PBE+D3(BJ) run on rhombohedral InSbSeTe2 (R3m, no. 160), sheet, N = 3 layers finished: cleavage energy = 0.43 J m⁻²
r2SCAN+rVV10 run on monoclinic Na4CrO2F3 (C2/m, no. 12) finished: maximum on-site magnetic moment = 2.39 μ_B, magnetisation μ0M = 0.00 T, E(lowest non-FM order) − E(FM) = -15.4 meV per magnetic atom
PET-MAD-S 1.6 (machine-learned potential) run on (001) bct In surface, 6.9 Å thick finished: surface energy σ = 0.40 J m⁻² [measured: In (I4/mmm): mean surface energy = 0.674 J/m² (high temperature, near melting point)]
r2SCAN+rVV10 run on Cs4Au3NH2 (Amm2) finished: V/N = 28.3 A^3/atom
r2SCAN with spin-orbit coupling run on orthorhombic CuAlSnSe4 (P222, no. 16) finished: VBM spin splitting (r2SCAN) = 13 meV, Rashba spin-orbit coupling strength at the top of the valence band in r2SCAN = 0.30 eV Å, r²SCAN VB-edge uniaxial spin fraction = 61 %, overall proportion of VBM spin polarization along one axis from r2SCAN = 61 %, spin splitting at the bottom of the conduction band with the r2SCAN meta-GGA = 1 meV
r2SCAN+U run on orthorhombic MnH2F4 (Fdd2, no. 43) finished: maximum on-site magnetic moment = 4.27 μ_B, magnetisation μ0M = 0.00 T, E(lowest non-FM order) − E(FM) = -11 meV per magnetic atom
DD-RSH-CAM with spin-orbit coupling run on tetragonal InSn2Br5 (I4/mcm, no. 140) finished: calculated Eg = 3.09 eV
WC run on B1 PbSe, under uniaxial strain of +1.5% in the [001] direction finished: calculated Eg (direct) = 0.348 eV [measured: unstrained PbSe (rocksalt, Fm-3m): smallest direct gap = 0.29 eV (300 K, direct)]
HSE06 run on orthorhombic RbCr2SbO6 (Cmcm, no. 63) finished: HSE06 band gap reduction on ferromagnetic spin alignment = 0.33 eV, Eg (HSE06, FM) = 4.42 eV
r2SCAN+rVV10 run on triclinic BaSbSe2F (P-1, no. 2) finished: theoretical density = 5.35 g/cm3, E_hull (compound itself excluded from the hull) = -14 meV/atom, cohesive energy (E_coh) = 4.20 eV/atom
HSE06 run on GaAl5P2Sb4 (Cm), neutral Sb vacancy (site 2 of 4), 36-atom cell finished: total spin magnetic moment of the cell = 1 μ_B, highest spin moment of any atom = 0.081 μ_B
WC run on rock-salt NaBr (Fm-3m, no. 225), under uniaxial strain of +2% in the [001] direction finished: strain energy Es = 1.199 meV/atom, uniaxial stress (+ tensile, − compressive) = 0.723 GPa
PBEsol run on tetragonal Na2Ni2GeSi (P4mm, no. 99) finished: theoretical density = 4.11 g/cm3, density of states at the Fermi level = 0.35 per eV per atom
LDA run on B20 RuGe (P2_13, no. 198), at 2 gigapascals finished: V/N = 13.7 A^3/atom
PBE run on YPd2Sn (Fm-3m) finished: V/N = 19.6 A^3/atom [measured: volume = 18.96 Å³/atom (diffraction)]
r2SCAN+D3 run on rhombohedral Lu2PtH2Se (R3m, no. 160) finished: calculated Eg = 0.00 eV
r2SCANh run on monoclinic Li5AuO4 (C2/m, no. 12) finished: calculated min. direct gap = 3.45 eV, theoretical density = 4.89 g/cm3, E_hull (compound itself excluded from the hull) = -17 meV/atom
r2SCAN+rVV10 run on PbC2O4 (P-1) finished: theoretical density = 5.47 g/cm3, E_hull (compound itself excluded from the hull) = 70 meV/atom, cohesive energy (E_coh) = 5.59 eV/atom
r2SCAN+U fit to orders, Monte Carlo run on NASICON-type Na3Fe2(PO4)3 (C2/c, no. 15), transition: Néel finished: Néel temperature from energy mapping = 55 K
r2SCAN run on hexagonal BaCu2 (P6/mmm, no. 191), point defect H_i finished: binding energy of a single interstitial H atom = 0.22 eV, change in cell volume induced by one extra hydrogen atom = -0.7 Å3, change in total magnetic moment of the cell on adding one H atom = 0.00 μ_B
PBEsol run on TiRu2Al (P4/mmm) finished: near-Fermi-level density of states (DOS, window half-width ≈ 0.2 eV) = 0.596 states/eV per atom, ⟨vF⟩ = 4.222 10⁵ m/s, direction-averaged ωp = 5.276 eV, free-carrier plasma energy in the ab plane = 4.726 eV, c-axis unscreened plasma energy = 6.233 eV, directionally averaged resistivity–mean free path product = 9.469 10⁻¹⁶ Ω m²
PBEsol+DMFT at 600 K with a fixed double counting, paramagnetic run on hexagonal CoNiSi (P6_3/mmc, no. 194), double counting: fixed, kelvin: 600 finished: energy gap from paramagnetic DMFT = 0.0 eV, effective mass enhancement from dynamical mean-field theory = 1.6, Sommerfeld coefficient γ per formula unit from DMFT = 11.1 mJ/(mol K²), max. long-lived local moment mz (DMFT, PM phase) = 0.3 μ_B, largest DMFT instantaneous on-site magnetic moment (z component) = 1.43 μ_B
GW (G0W0 from PBE) run on tetragonal BaO2, shear strain of +1.5% between the [110] and [001] directions finished: calculated Eg (direct) = 3.930 eV
PBE run on hexagonal GdNiSi (P-6m2, no. 187) finished: V/N = 18.7 A^3/atom
a learned potential, quasi-harmonic to first order, on a structure that the potential relaxed and DFT didn't run on hexagonal Mo4PdP5 (P6_3/mmc, no. 194) finished: direction-averaged linear CTE at room temperature (MLIP) = 6.1 ppm/K, linear thermal expansivity α averaged over 300–1000 K with a machine-learned force field = 6.8 ppm/K, Grüneisen γ (300 K, ML potential) = 1.55, MLIP-predicted isochoric thermal pressure coefficient at room temperature = 3.81 MPa/K, linear thermal expansion coefficient along the a axis at room temperature from a machine-learning potential = 1.7 ppm/K, αb (300 K, MLIP) = 1.7 ppm/K
PBEsol run on NaCl-type SrO, under biaxial strain of +1.5% in the (001) plane finished: calculated Eg (direct) = 3.267 eV [measured: unstrained SrO (NaCl type, Fm-3m): smallest direct gap = 5.79 eV (single crystal, 2 K, direct gap at X point)]
MACE-MPA-0 (machine-learned potential) run on orthorhombic SnHfO4 (Cmmm, no. 65) finished: V/N = 12.7 A^3/atom
PBEsol run on hexagonal diamond Si (P63/mmc), +1.6% uniaxial strain along [11-20] finished: V/N = 20.2 A^3/atom [measured: unstrained Si (Fd-3m): volume = 20.02 Å³/atom (diffraction)]
PBE run on rock-salt TiC (Fm-3m, no. 225) finished: near-Fermi-level density of states (DOS, window half-width ≈ 0.2 eV) = 0.151 states/eV per atom, ⟨vF⟩ = 5.674 10⁵ m/s, Voigt–Reuss–Hill shear modulus = 180.3 GPa, VRH-averaged elastic modulus E = 436.3 GPa, C11 = 513.1 GPa, C12 = 119.1 GPa [measured: shear modulus = 182 GPa (cubic, polycrystal, 293 K), Young's modulus = 460 GPa (cubic), C11 = 512 GPa (single crystal), C12 = 113 GPa (cubic, single crystal, 298 K)]
r2SCAN run on SrTaO3 (I4/mcm) finished: magnetic moment = 0.00 μB per atom
r2SCAN+rVV10 run on orthorhombic IrSBr (Pmmn, no. 59) finished: magnetic moment = 0.00 μB per atom
r2SCAN run on monoclinic CaIrSiO5 (C2/c, no. 15) finished: maximum on-site magnetic moment = 0.20 μ_B, magnetisation μ0M = 0.00 T, E(lowest non-FM order) − E(FM) = -10.5 meV per magnetic atom